Calculated properties

We ran r²SCAN+D3(BJ) on Ge2S2SeTe (Pm) (+1% biaxial strain parallel to (100)) and found that its unit-cell parameter a is 6.258 angstrom, its lattice constant b is 3.444 angstrom, its c is 6.450 angstrom, its density is 4.968 g/cc, its mean NN distance is 2.463 angstrom and its d_min(Ge–first shell) is 2.364 angstrom.
When c-Zr3N4 (I-43d) is calculated with vdW-DF3-opt2, the unit-cell parameter a is 6.740 angstrom. When Zr3N4 (I-43d) is measured, a = 6.74 Å (powder).
When Th3P4-type La3Se4 is calculated with vdW-DF3-opt2, the unit-cell parameter a is 9.020 angstrom. In the lab, it shows a = 9.048 Å (Th3P4 type).
We ran r2SCAN on LaYSbBi (R3m) and found that its unit-cell parameter a is 4.556 angstrom, its c is 22.27 angstrom, its density is 6.949 g/cc and its mean NN distance is 3.183 angstrom.
We ran MS2 on rhombohedral LaAlO3 (R-3c) and found that its unit-cell parameter a is 5.352 angstrom and its c is 13.066 angstrom. In experiments on it, a = 3.79 Å (rhombohedrally distorted perovskite, pseudo-cubic cell).
When BaRuN3 (Pmc21) is calculated with r2SCAN, the unit-cell parameter a is 4.042 angstrom, the lattice constant b is 7.480 angstrom, the c is 6.042 angstrom, the density is 5.098 g/cc, the mean NN distance is 1.772 angstrom and the minimum Ru–neighbor distance d_min is 1.824 angstrom.
We ran r²SCAN+rVV10 on SnMoSe4 (Cm) (P = 4 GPa) and found that its unit-cell parameter a is 11.77 angstrom, its lattice constant b is 3.462 angstrom, its c is 6.483 angstrom, its density is 6.812 g/cc, its mean NN distance is 2.559 angstrom and its d_min(Sn–first shell) is 2.728 angstrom.
When ScBiO3 (C2/m) is calculated with r2SCAN, the unit-cell parameter a is 11.04 angstrom, the lattice constant b is 3.972 angstrom, the c is 6.572 angstrom, the density is 7.013 g/cc, the mean NN distance is 2.097 angstrom and the ∠(a, c) of the conventional cell is 97.07 deg.
We ran r²SCAN+D4 on antifluorite Li2S and found that its unit-cell parameter a is 5.671 angstrom. When Li2S (Fm-3m) is measured, a = 5.708 Å (antifluorite).
When the Se_N defect (next to 3 Al and 1 Ga) in In2Ga3Al2N7 (Cm) (1 in every 21 substituted) is calculated with r2SCAN, the unit-cell parameter a is 10.97 angstrom, the lattice constant b is 3.293 angstrom, the c is 9.893 angstrom, the avg. dopant–NN distance (4 neighbors) is 2.370 angstrom and the lattice volume change on a per-atom basis is 4.396 %.
We ran r2SCAN on the Ru_Rh defect in YRh2Zn3 (P6/mmm) (1 in every 12 substituted) and found that its unit-cell parameter a is 5.247 angstrom, its c is 4.150 angstrom, its avg. dopant–NN distance (6 neighbors) is 2.574 angstrom and its lattice volume change on a per-atom basis is 0.007 %.
When AgBiP2Se6 (R-3) is calculated with r²SCAN+D3, the unit-cell parameter a is 6.662 angstrom and the c is 39.984 angstrom. When it is measured, a = 6.652, c = 39.615 Å (293 K, diffraction).
We ran r²SCAN0 on melonite (NiTe2) and found that its unit-cell parameter a is 3.890 angstrom and its c is 5.418 angstrom. In the lab, it shows a = 3.86, c = 5.3 Å (CdI2 type (C6)).
When Cs4ZnP2 (R-3m) (+0.8% biaxial strain parallel to (0001)) is calculated with r2SCAN, the unit-cell parameter a is 6.224 angstrom, the c is 27.38 angstrom, the density is 3.573 g/cc, the mean NN distance is 3.015 angstrom, the d_min(Cs–first shell) is 3.524 angstrom and the longest center-to-vertex distance in the Cs coordination polyhedron is 3.791 angstrom.
When Ni9Ga2As (P4/mmm) is calculated with PBEsol, the unit-cell parameter a is 3.525 angstrom and the c is 10.62 angstrom.
When NdPO4 (P21/c) is calculated with revTPSS, the unit-cell parameter a is 6.394 angstrom, the lattice constant b is 6.990 angstrom, the c is 8.154 angstrom and the lattice parameter β is 126.01 deg. When it is measured, b = 6.956 Å (powder X-ray diffraction, on the paper's own axes).
We ran r2SCAN on ScNiCoGe (F-43m) (P = 15 GPa) and found that its unit-cell parameter a is 5.789 angstrom, its density is 8.055 g/cc, its mean NN distance is 2.506 angstrom and its mean Ni-site bond distance (CN = 8) is 2.506 angstrom.
We ran r2SCAN on Al substituting for Pd in PdIn (Pm-3m) (1 in 16) and found that its unit-cell parameter a is 3.278 angstrom, its avg. dopant–NN distance (8 neighbors) is 2.917 angstrom and its lattice volume change on a per-atom basis is 0.939 %.
We ran r2SCAN on Ta2IrGa3 (P63/mmc) and found that its unit-cell parameter a is 5.107 angstrom and its c is 8.058 angstrom.
We ran BLYP on MoPt2-type VPt2 and found that its unit-cell parameter a is 2.790 angstrom, its lattice constant b is 3.857 angstrom and its c is 8.631 angstrom. As measured, it has a = 2.73, b = 3.8, c = 8.323 Å (diffraction, on the paper's own axes).
We ran r2SCAN on BaHfP2O8 (P-3m1) and found that its unit-cell parameter a is 5.263 angstrom, its c is 7.516 angstrom, its density is 4.658 g/cc, its mean NN distance is 1.689 angstrom, its d_min(P–first shell) is 1.504 angstrom and its longest center-to-vertex distance in the P coordination polyhedron is 1.543 angstrom.
When CS2 (Cmce) (P = 1.5 GPa) is calculated with HSE06+D3, the unit-cell parameter a is 6.069 angstrom, the lattice constant b is 5.245 angstrom, the c is 8.983 angstrom, the density is 1.768 g/cc, the mean NN distance is 1.541 angstrom and the d_min(C–first shell) is 1.541 angstrom. Experimentally, CS2 (Cmce) has a = 6.344, b = 5.524, c = 8.997 Å (single crystal, 143 K, single-crystal X-ray diffraction, on the paper's own axes). Experimentally, CS2 (Cmce) at ambient pressure has a density of 1.554 g/cm³.
When Y3TaPd12 (P4/mmm) is calculated with r2SCAN, the unit-cell parameter a is 4.051 angstrom and the c is 16.21 angstrom.
We ran r2SCAN on Ba2PtO2F2 (I4/mmm) and found that its unit-cell parameter a is 4.147 angstrom, its c is 14.15 angstrom, its density is 7.366 g/cc, its mean NN distance is 2.390 angstrom, its d_min(Ba–first shell) is 2.628 angstrom and its longest center-to-vertex distance in the Ba coordination polyhedron is 2.828 angstrom.
We ran vdW-DF3-opt2 on Zn2Mo3O8 (P63mc) and found that its unit-cell parameter a is 5.777 angstrom and its c is 9.941 angstrom. Experiment gives it a = 5.773, c = 9.912 Å (18 K, diffraction).
We ran HSEsol on FeBr2 (P-3m1) and found that its unit-cell parameter a is 3.737 angstrom and its c is 6.534 angstrom. Measurements on it find a = 3.74, c = 6.171 Å (hexagonal).
We ran r2SCAN on Pb substituting for In (site 8 of 8) in In8PAs6Sb (Cm) (1 in 16) and found that its unit-cell parameter a is 29.47 angstrom, its lattice constant b is 4.362 angstrom, its c is 7.547 angstrom, its avg. dopant–NN distance (4 neighbors) is 2.777 angstrom and its lattice volume change on a per-atom basis is 1.244 %.
We ran LDA on K2B4O7 (P-1) and found that its unit-cell parameter a is 6.391 angstrom, its lattice constant b is 9.399 angstrom, its c is 10.241 angstrom, its unit-cell parameter α is 89.60 deg, its lattice parameter β is 77.37 deg and its lattice angle γ is 78.66 deg.
We ran r2SCAN on the S_N defect in La3AlN (R-3m) (1 in every 7 substituted) and found that its unit-cell parameter a is 7.290 angstrom, its c is 8.923 angstrom, its avg. dopant–NN distance (6 neighbors) is 2.769 angstrom and its lattice volume change on a per-atom basis is 3.213 %.
When Be substituting for Bi in rhombohedral Bi (R-3m) (1 in 32) is calculated with r2SCAN, the unit-cell parameter a is 4.474 angstrom, the c is 12.65 angstrom, the avg. dopant–NN distance (6 neighbors) is 3.395 angstrom and the lattice volume change on a per-atom basis is -0.629 %.
We ran HSE06 on the B_Al defect in β-Al2TiO5 (Cmcm) (1 in every 12 substituted) and found that its unit-cell parameter a is 3.478 angstrom, its lattice constant b is 9.363 angstrom, its c is 9.952 angstrom and its lattice volume change on a per-atom basis is 0.264 %.
We ran PBE+D3 on rock-salt YSb and found that its unit-cell parameter a is 6.125 angstrom. Experiment gives YSb (Fm-3m) a = 6.165 Å (NaCl type).